DFT results

According to DFT (LDA), carbon dioxide (C2/c, monoclinic) has a mean atomic volume of 13 Å^3/atom. As measured, CO2 (Pa-3) has a volume of 14.82 Å³/atom (150 K, diffraction). At the r²SCAN+rVV10 level, SnAsTe3 (R3m, rhombohedral) shows a plasma frequency ω_p of 3.34 eV, a root mean square (RMS) electron velocity on the Fermi surface of 5.39 ×10⁵ m/s, a ρ·λ of 25.0 ×10⁻¹⁶ Ω m², a lowest plasma frequency ω_p of 3.16 eV, a maximum plasma energy ħω_p of 3.43 eV and a product of bulk resistivity and mean free path (ρ_0λ) along the optimal axis of 24.3 ×10⁻¹⁶ Ω m². According to SCAN+rVV10, AgHSe (Aem2, orthorhombic) (+2% biaxial strain in the (100) plane) has an E(ε) − E(0) of 0.942 meV atom⁻¹ and a mean in-plane stress (negative in compression) of 0.467 GPa. At the r²SCAN+rVV10 level, AgTi2Te4 (P-1, triclinic) shows an elastic modulus c44 of 23.6 GPa, an elastic modulus c55 of 15.3 GPa, an elastic modulus c66 of 31.6 GPa, an elastic modulus c14 of 2.6 GPa, an elastic modulus c15 of -2.4 GPa and an elastic modulus c16 of 2.5 GPa. At the BLYP level, Zr6RuIn2 (P-62m, hexagonal) shows an electronic density of states near the Fermi level (within about 0.4 eV) of 1.195 states/eV per atom. At the DFT-PBEsol level, a neutral C-on-Si antisite (site 2 of 7) in Sn8Si7C (Cm) (48-atom cell, from the pure elements) shows a ΔE_f of 2.0 eV. At the r²SCAN+rVV10 level, the PbTiO3 (100) (P4mm)/SrMg2Bi2 (0001) (P-3m1) interface shows a work of separation (WoS) of 1.36 J m-2 and a closest atomic contact across the interface of 2.03 Å. According to HSE06 with spin–orbit coupling, half-Heusler LuNiBi has a Seebeck coefficient S of the undoped material at 300 K of -3 μV/K, a Seebeck coefficient S of the undoped material at 600 K of -19 μV/K and a Seebeck coefficient S of the undoped material at 900 K of -26 μV/K. According to DFT-r2SCAN, Ti11Rh4Zn9 (Cmmm) has a Ti 3d electron count per atom (filled states) of 3.1, a titanium 3d band centre (filled states only, Fermi level at zero) of -1.75 eV, a Rh 4d electron count per atom (filled states) of 8.3, a rhodium 4d band centre (filled states only, Fermi level at zero) of -3.49 eV, a Zn 3d electron count per atom (filled states) of 9.9 and a zinc 3d band centre (filled states only, Fermi level at zero) of -7.25 eV. According to DFT-r2SCAN, Cd2MnTe3 (P3m1) has a formation energy from the elements of -0.6 eV per atom. According to DFT-HSE06, VSeBr (I-4m2) has a computed energy band gap of 1.5 eV. According to PBEsol+D3(BJ), In5Ga3Se8 (P3m1, trigonal) has a direction-averaged hole mass m_h (harmonic mean) of 0.173 m_0.